First-principles data

Q: What does r2SCAN give for the (10-10) surface plane of Sn<sub>3</sub>Mg<sub>2</sub>O<sub>8</sub> (P6<sub>3</sub>mc)?
A: The surface ionisation energy is 7.1 eV.

Task: estimate the HSEsol result for a neutral Hf-on-Sn antisite in a sheet of HfSnPtSe6 (36-atom cell).
Answer: ionisation energy 6.3 eV

Task: estimate the r2SCAN result for the (110) surface plane of Cd<sub>2</sub>Pb<sub>3</sub>O<sub>8</sub> (P4<sub>3</sub>32).
Answer: surface ionisation energy 7.6 eV

Task: estimate the HSE06 result for the (110) surface plane of GaHo<sub>3</sub>O<sub>6</sub> (Cmc2<sub>1</sub>) (top layer O, then Ho, from the bulk band edges) (remark: 4f levels left out).
Answer: surface ionisation energy 6.3 eV

Task: estimate the r2SCAN result for the (10-1) surface plane of lithium ruthenate (Li<sub>2</sub>RuO<sub>3</sub>) (C2/m).
Answer: surface ionisation energy 4.0 eV

Q: What does HSE06 give for the (100) surface plane of MoZr<sub>2</sub>Ba<sub>3</sub>O<sub>9</sub> (C2/m) (top layer half a layer of O, then BaZrO, from the bulk band edges)?
A: The surface ionisation energy is 4.8 eV.

Q: What does r2SCAN give for the (001) surface of tetragonal CaTiO3 (I4/mcm) (ending in CaO over TiO2, from the bulk band edges)?
A: The surface ionisation energy is 4.3 eV.

Q: What does r²SCAN+rVV10 give for the (010) surface plane of Bi<sub>2</sub>TlCl<sub>7</sub> (P-1) (top layer Cl, then Cl and Cl, from the bulk band edges)?
A: The surface ionisation energy is 7.5 eV.

Q: What does HSE06 give for the (100) surface plane of baryte (barium sulphate) (top layer O (out of 3 O), then S, 2 O (out of 3 O), BaO, BaO and 3 O, from the bulk band edges)?
A: The surface ionisation energy is 9.6 eV.

Q: What does HSE06 give for the (10-1) surface plane of BiGdO<sub>4</sub> (P2<sub>1</sub>/c) (top layer half a layer of O, then 2 O, half a layer of O and Bi, from the bulk band edges)?
A: The surface ionisation energy is 7.9 eV.

Task: estimate the r2SCAN result for the (100) surface plane of Ca<sub>6</sub>GeO<sub>8</sub> (Fm-3m) (top layer O, then Ca<sub>4</sub>O<sub>2</sub>, from the bulk band edges).
Answer: surface ionisation energy 4.5 eV

Q: What does HSE06 give for the (01-1) surface of C28H28Cu2I2N6S2 (P-1) (ending in 2 H (out of C2H2) over 2 C (out of C2H2) and C2H2, from the bulk band edges)?
A: The surface ionisation energy is 5.1 eV.

Task: estimate the r2SCAN result for the (111) surface plane of Cu<sub>2</sub>LaO<sub>4</sub> (C2/c) (top layer O, then LaO, from the bulk band edges).
Answer: surface ionisation energy 4.8 eV

Q: What does HSE06 give for the (100) surface plane of half-Heusler PtTiGe (top layer TiGe, then Pt, from the bulk band edges)?
A: The surface ionisation energy is 4.7 eV.

Q: What does HSE06 give for the (100) surface plane of Zr<sub>3</sub>PtSr<sub>4</sub>O<sub>12</sub> (P-1) (top layer O, then O and O, from the bulk band edges)?
A: The surface ionisation energy is 6.1 eV.

Task: estimate the HSE06 result for the (001) surface plane of celestine (strontium sulphate) (top layer O, then O and Sr, from the bulk band edges).
Answer: surface ionisation energy 8.7 eV

Task: estimate the r²SCAN+D4 result for the (100) surface of ScBr2Cl (C2/m).
Answer: surface ionisation energy 7.6 eV

Task: estimate the r2SCAN result for the (100) surface plane of SnCu<sub>2</sub>Te<sub>2</sub>S (Cmc2<sub>1</sub>).
Answer: surface ionisation energy 4.6 eV

Task: estimate the r2SCAN result for the (100) surface plane of Zn<sub>2</sub>Cd<sub>3</sub>S<sub>3</sub>Te<sub>2</sub> (I-4m2) (6.3 Å film).
Answer: surface ionisation energy 5.4 eV

Q: What does HSE06 give for the (010) surface of Cu2HgGeSSe3 (Cm) (16.1 Å film)?
A: The surface ionisation energy is 6.0 eV.

Task: estimate the r2SCAN result for the (110) surface plane of GaLiGeO<sub>4</sub> (Imma).
Answer: surface ionisation energy 6.6 eV

Q: What does HLE16 give for the (110) surface plane of CdBeSe<sub>2</sub> (I-42d) (4.0 Å film)?
A: The surface ionisation energy is 7.6 eV.

Q: What does r2SCAN give for the (010) surface plane of Be<sub>2</sub>ZnSe<sub>3</sub> (Cc)?
A: The surface ionisation energy is 6.1 eV.

Q: What does r2SCAN give for the (110) surface plane of kesterite ZnAg<sub>2</sub>SiSe<sub>4</sub> (top layer half a layer of AgZn, then Se, from the bulk band edges)?
A: The surface ionisation energy is 5.8 eV.

When ZrSe0.5S1.5 (alloy, P-3m1) is measured, the surface ionisation energy is 6.74 eV ((001) face, photoemission threshold).
Task: estimate the r²SCAN+rVV10 result for the (001) surface plane of ordered ZrSe<sub>0.5</sub>S<sub>1.5</sub> (Pmn2<sub>1</sub>) (top layer 2 S, then 2 Zr, from the bulk band edges).
Answer: surface ionisation energy 6.3 eV

Q: What does r2SCAN give for the (100) surface plane of double perovskite MoCaBa<sub>2</sub>O<sub>6</sub> (top layer O, then 2 Ba, from the bulk band edges)?
A: The surface ionisation energy is 4.7 eV.

Q: What does r2SCAN give for the (1110) surface plane of Zn<sub>3</sub>Mg<sub>2</sub>SeS<sub>4</sub> (I-4m2) (top layer Zn3Mg2SeS4, then Zn3Mg2SeS4, from the bulk band edges)?
A: The surface ionisation energy is 6.4 eV.

Q: What does r2SCAN give for the (110) surface plane of Nd<sub>3</sub>Si<sub>2</sub>S<sub>8</sub>Br (C2/c) (top layer half a layer of Br, then Nd, from the bulk band edges) (remark: 4f levels left out)?
A: The surface ionisation energy is 6.5 eV.

Task: estimate the r2SCAN result for the (201) surface of Sr2Al2SiO7 (P-421m).
Answer: surface ionisation energy 6.0 eV

Task: estimate the HSE06 result for a sheet of Sb4STe5 (remark: doubtful).
Answer: ionisation energy 5.1 eV

Task: estimate the r2SCAN result for the (100) surface plane of potassium monophosphide (KP) (P2<sub>1</sub>2<sub>1</sub>2<sub>1</sub>) (15.0 Å film).
Answer: surface ionisation energy 2.5 eV

Q: What does PBEsol give for a slab model of the (110) surface of CaBa<sub>2</sub>TeO<sub>6</sub> (about 12 Å thick, with Se for the outermost O)?
A: The ionisation energy is 4.8 eV.